Computed values

formula & space group & measured & theory & bulk modulus from auxiliary-field quantum Monte Carlo [GPa] & AFQMC atomic volume [Å^3/atom] & relative AFQMC correction to the equilibrium volume [%] \\
\hline
SrCaTi2O6 & Cmcm & - & AFQMC on the volume (with the RPA's size correction) & 189.7 & 11.49 & -0.6 \\
Ag3AuS2 & R-3m & Ag3AuS2 (P4132): volume 19.13 Å³/atom (diffraction) & AFQMC on the volume (with the RPA's size correction) & 44.9 & 25.31 & 1.7 \\